First-principles data

r2SCAN+U+rVV10 run on BaAgCu2Cl6 (space group P-1) finished: distance to the convex hull = 116 meV atom⁻¹, electronic density of states at the Fermi level N(EF) = 0.42 per eV per atom, γ_bare = 9.9 mJ/(mol K²), crystal density = 3.68 g/cm^3
DFT-r2SCAN run on Ba4Pd3Pt (space group Pmm2) finished: distance to the convex hull = 14 meV atom⁻¹, cohesive energy Ec = 3.92 eV atom⁻¹, electronic density of states at the Fermi level N(EF) = 0.12 per eV per atom, γ_bare = 2.24 mJ/(mol K²), crystal density = 7.28 g/cm^3, E_form (SOC) = -0.632 eV atom⁻¹
DFT-r2SCAN run on La3Cu4In2 (space group C2/m) finished: distance to the convex hull = 50 meV atom⁻¹, cohesive energy Ec = 3.90 eV atom⁻¹, electronic density of states at the Fermi level N(EF) = 0.65 per eV per atom, γ_bare = 13.77 mJ/(mol K²), crystal density = 7.24 g/cm^3
DFT-r2SCAN run on cubic ReO3 (space group Pm-3m) finished: distance to the convex hull = 0.0 meV atom⁻¹, cohesive energy Ec = 5.78 eV atom⁻¹, electronic density of states at the Fermi level N(EF) = 0.21 per eV per atom, γ_bare = 1.96 mJ/(mol K²), crystal density = 7.40 g/cm^3, E_form (SOC) = -1.752 eV atom⁻¹ [lab value: Sommerfeld coefficient = 2.8 mJ/(mol K²) (below 4 K, by quasi-adiabatic calorimetry, on a single crystal), density = 7.424 g/cm³ (cubic, 293 K, X-ray density), formation enthalpy = -605 kJ/mol (298 K)]
DFT-r2SCAN run on La4YSc3Se8 (space group R-3m) finished: distance to the convex hull = 37 meV atom⁻¹, cohesive energy Ec = 5.29 eV atom⁻¹, electronic density of states at the Fermi level N(EF) = 0.54 per eV per atom, γ_bare = 20.5 mJ/(mol K²), crystal density = 5.93 g/cm^3
DFT-r2SCAN run on Ti3PtN (space group Pm-3m) finished: distance to the convex hull = 18 meV atom⁻¹, cohesive energy Ec = 6.24 eV atom⁻¹, electronic density of states at the Fermi level N(EF) = 0.45 per eV per atom, γ_bare = 5.35 mJ/(mol K²), crystal density = 8.62 g/cm^3, E_form (SOC) = -1.340 eV atom⁻¹
DFT-r2SCAN run on La6RuRhPt2 (space group R3) finished: distance to the convex hull = 56 meV atom⁻¹, cohesive energy Ec = 5.41 eV atom⁻¹, electronic density of states at the Fermi level N(EF) = 0.69 per eV per atom, γ_bare = 16.2 mJ/(mol K²), crystal density = 7.79 g/cm^3, E_form (SOC) = -0.720 eV atom⁻¹
DFT-r2SCAN run on Au3Sn4As (space group Cmmm) finished: distance to the convex hull = 35 meV atom⁻¹, cohesive energy Ec = 3.35 eV atom⁻¹, electronic density of states at the Fermi level N(EF) = 0.41 per eV per atom, γ_bare = 7.76 mJ/(mol K²), crystal density = 10.23 g/cm^3, E_form (SOC) = -0.078 eV atom⁻¹
DFT-r2SCAN run on Ti2CoRh (space group Fm-3m) finished: distance to the convex hull = 23 meV atom⁻¹, cohesive energy Ec = 5.47 eV atom⁻¹, electronic density of states at the Fermi level N(EF) = 0.66 per eV per atom, γ_bare = 6.20 mJ/(mol K²), crystal density = 7.55 g/cm^3
DFT-r2SCAN run on Y2Cu (space group Pnma) finished: distance to the convex hull = 3 meV atom⁻¹, cohesive energy Ec = 4.20 eV atom⁻¹, electronic density of states at the Fermi level N(EF) = 0.80 per eV per atom, γ_bare = 5.67 mJ/(mol K²), crystal density = 5.39 g/cm^3
DFT-r2SCAN run on LiPdAu2O4 (space group C2/m) finished: distance to the convex hull = 25 meV atom⁻¹, cohesive energy Ec = 3.67 eV atom⁻¹, electronic density of states at the Fermi level N(EF) = 0.41 per eV per atom, γ_bare = 7.68 mJ/(mol K²), crystal density = 10.05 g/cm^3, E_form (SOC) = -0.701 eV atom⁻¹
DFT-r2SCAN run on PdAl7 (space group Cmcm) finished: distance to the convex hull = 80 meV atom⁻¹, cohesive energy Ec = 3.83 eV atom⁻¹, electronic density of states at the Fermi level N(EF) = 0.33 per eV per atom, γ_bare = 6.32 mJ/(mol K²), crystal density = 3.92 g/cm^3
DFT-r2SCAN run on KCeCu2P2 (space group P-3m1) finished: distance to the convex hull = 0.0 meV atom⁻¹, cohesive energy Ec = 4.06 eV atom⁻¹, electronic density of states at the Fermi level N(EF) = 0.29 per eV per atom, γ_bare = 4.14 mJ/(mol K²), crystal density = 4.85 g/cm^3
DFT-r2SCAN run on Cr2IrB2 (space group Cmcm) finished: distance to the convex hull = 2 meV atom⁻¹, cohesive energy Ec = 5.67 eV atom⁻¹, electronic density of states at the Fermi level N(EF) = 0.38 per eV per atom, γ_bare = 4.50 mJ/(mol K²), crystal density = 10.61 g/cm^3, E_form (SOC) = -0.370 eV atom⁻¹
DFT-r2SCAN run on Y8NSe3S4 (space group R-3m) finished: distance to the convex hull = 58 meV atom⁻¹, cohesive energy Ec = 5.66 eV atom⁻¹, electronic density of states at the Fermi level N(EF) = 0.35 per eV per atom, γ_bare = 13.3 mJ/(mol K²), crystal density = 5.27 g/cm^3
DFT-r2SCAN run on TaWMo2 (space group Fm-3m) finished: distance to the convex hull = 2 meV atom⁻¹, cohesive energy Ec = 6.94 eV atom⁻¹, electronic density of states at the Fermi level N(EF) = 0.47 per eV per atom, γ_bare = 4.40 mJ/(mol K²), crystal density = 14.3 g/cm^3, E_form (SOC) = -0.140 eV atom⁻¹
DFT-r2SCAN run on Ti2RhAl3 (space group P6_3/mmc) finished: distance to the convex hull = 39 meV atom⁻¹, cohesive energy Ec = 4.95 eV atom⁻¹, electronic density of states at the Fermi level N(EF) = 0.44 per eV per atom, γ_bare = 6.24 mJ/(mol K²), crystal density = 4.99 g/cm^3
DFT-r2SCAN run on CuTiTe2 (space group P21/m) finished: distance to the convex hull = 25 meV atom⁻¹, cohesive energy Ec = 3.87 eV atom⁻¹, electronic density of states at the Fermi level N(EF) = 0.19 per eV per atom, γ_bare = 1.80 mJ/(mol K²), crystal density = 6.48 g/cm^3, E_form (SOC) = -0.586 eV atom⁻¹
DFT-r2SCAN run on BaNiIrZn (space group R3m) finished: distance to the convex hull = 49 meV atom⁻¹, cohesive energy Ec = 4.06 eV atom⁻¹, electronic density of states at the Fermi level N(EF) = 0.60 per eV per atom, γ_bare = 5.60 mJ/(mol K²), crystal density = 8.62 g/cm^3, E_form (SOC) = -0.232 eV atom⁻¹
DFT-r2SCAN run on Hf6PdSn2 (space group P-62m) finished: distance to the convex hull = 0.0 meV atom⁻¹, cohesive energy Ec = 5.85 eV atom⁻¹, electronic density of states at the Fermi level N(EF) = 0.61 per eV per atom, γ_bare = 12.96 mJ/(mol K²), crystal density = 12.31 g/cm^3, E_form (SOC) = -0.432 eV atom⁻¹
DFT-r2SCAN run on EuBiO2F (space group P21/m) finished: distance to the convex hull = 95 meV atom⁻¹, cohesive energy Ec = 4.73 eV atom⁻¹, electronic density of states at the Fermi level N(EF) = 0.90 per eV per atom, γ_bare = 10.65 mJ/(mol K²), crystal density = 7.38 g/cm^3, E_form (SOC) = -2.462 eV atom⁻¹
DFT-r2SCAN run on Sc2TiAuN (space group P4/mmm) finished: distance to the convex hull = 42 meV atom⁻¹, cohesive energy Ec = 5.42 eV atom⁻¹, electronic density of states at the Fermi level N(EF) = 0.55 per eV per atom, γ_bare = 6.45 mJ/(mol K²), crystal density = 7.34 g/cm^3, E_form (SOC) = -1.255 eV atom⁻¹
DFT-r2SCAN run on Ti2Rh5GaB2 (space group P4/mbm) finished: distance to the convex hull = 19 meV atom⁻¹, cohesive energy Ec = 5.97 eV atom⁻¹, electronic density of states at the Fermi level N(EF) = 0.46 per eV per atom, γ_bare = 10.9 mJ/(mol K²), crystal density = 9.28 g/cm^3
DFT-r2SCAN run on Ni3Si (space group Fm-3m) finished: distance to the convex hull = 82 meV atom⁻¹, cohesive energy Ec = 5.01 eV atom⁻¹, electronic density of states at the Fermi level N(EF) = 0.63 per eV per atom, γ_bare = 5.96 mJ/(mol K²), crystal density = 8.09 g/cm^3 [lab value: Ni3Si (Pm-3m): density = 7.91 g/cm³ (X-ray)]